Simulation summary

We ran DFT (PBEsol) on trigonal CaMg2Bi2 (P-3m1, #164) and found that its formation energy is -0.57 eV/atom.

When rhombohedral YZr2B5H (R-3m, #166) is calculated with r2SCAN meta-GGA, the formation energy is -0.89 eV/atom.

We ran r2SCAN meta-GGA on ScPt2In (Fm-3m) and found that its formation energy is -1.01 eV/atom.

We ran r²SCAN+rVV10 on hexagonal CuVCl3 (P6_3/m, #176) and found that its formation energy is -1.27 eV/atom.

We ran r2SCAN meta-GGA on TlNbO4 (C2/c) and found that its formation energy is -1.99 eV/atom.

When Tl3(TeO3)F (R3m) is calculated with r2SCAN meta-GGA, the formation energy is -1.18 eV/atom.

When Cu3Au-type Pd3Pb is calculated with r2SCAN meta-GGA, the formation energy is -0.32 eV/atom. Experiment gives it a formation enthalpy of -118.4 kJ/mol, or -0.3068 eV/atom (high-temperature direct synthesis calorimetry).

When Zr2CSe MAX phase (P6_3/mmc, #194) is calculated with r²SCAN+rVV10, the formation energy is -1.42 eV/atom.

We ran HSE06 hybrid DFT on orthorhombic NaSbSe2 (Fdd2, #43) and found that its formation energy is -0.69 eV/atom.

When tetragonal EuSO4 (europium(II) sulfate) (I-42m, #121) is calculated with r2SCAN meta-GGA, the formation energy is -2.34 eV/atom.

When orthorhombic Li2Ni3F12 (Cmm2, #35) is calculated with r2SCAN meta-GGA, the formation energy is -2.17 eV/atom.

When BaAuSi (P-6m2) is calculated with DFT (PBE), the formation energy is -0.60 eV/atom.

When rhombohedral ScInO3 (R-3, #148) is calculated with r²SCAN+rVV10, the formation energy is -2.89 eV/atom.

When CsCu2VS4 (Pma2) is calculated with r²SCAN+rVV10, the formation energy is -0.97 eV/atom.

When trigonal Sc2TeO6 (scandium tellurate) (P-31m, #162) is calculated with HSE06 hybrid DFT, the formation energy is -2.42 eV/atom.

When orthorhombic YPt2Be2 (Fddd, #70) is calculated with r2SCAN meta-GGA, the formation energy is -0.92 eV/atom.

We ran DFT (PBEsol) on cubic Cs3KI4 (Pm-3m, #221) and found that its formation energy is -1.66 eV/atom.

We ran HSE06 hybrid DFT on rhombohedral KBeCl3 (R3m, #160) and found that its formation energy is -1.76 eV/atom.

We ran MS2 on trigonal Rb2PtGe2 (P-3m1, #164) (remark: doubtful: it includes the strain energy of another functional's geometry) and found that its formation energy is 0.05 eV/atom.

When Eu2RuRhSi2 (P-4m2) is calculated with DFT (PBE), the formation energy is -0.79 eV/atom.

We ran r2SCAN meta-GGA on hexagonal BaAlBO4 (P6_3, #173) and found that its formation energy is -3.08 eV/atom.

We ran DFT (PBEsol) on Li2RhH3 (Immm) and found that its formation energy is -0.46 eV/atom.

When rhombohedral GaScO3 (R32, #155) is calculated with MACE-MPA-0 (machine-learned potential), the formation energy is -2.79 eV/atom.

We ran r2SCAN meta-GGA on hexagonal Ba2Rh3In (P6_3/mmc, #194) and found that its formation energy is -0.28 eV/atom.

When L12 Cu3Al (Pm-3m, #221) is calculated with r2SCAN meta-GGA, the formation energy is -0.19 eV/atom. Experimentally, Cu3Al (phase not stated) has a formation enthalpy of -16.8 kcal/mol (298 K).

We ran r2SCAN meta-GGA on monoclinic Ba2Si3O8 (dibarium trisilicate) (P2_1/c, #14) and found that its formation energy is -3.20 eV/atom. Experimentally, it has a formation enthalpy of -1000.2 kcal/mol (298 K).

We ran DFT (PBE) on tetragonal SrNi2Ge2 (I4/mmm, #139) (remark: doubtful: it includes the strain energy of another functional's geometry) and found that its formation energy is -0.49 eV/atom.

When rhombohedral Ca3SiO (R-3m, #166) is calculated with HSE06 hybrid DFT, the formation energy is -1.47 eV/atom.

We ran r2SCAN meta-GGA on tetragonal ErFe2B2 (I4/mmm, #139) (no spin) and found that its formation energy is -0.29 eV/atom.

We ran r²SCAN+rVV10 on monoclinic NaPt2AlO6 (C2/m, #12) and found that its formation energy is -1.52 eV/atom.

When orthorhombic Pd5NiGe3 (Amm2, #38) is calculated with PET-OMat-S (machine-learned potential), the formation energy is -0.49 eV/atom.

When PBr7Cl10 (R3) is calculated with r²SCAN+D3, the formation energy is -0.32 eV/atom.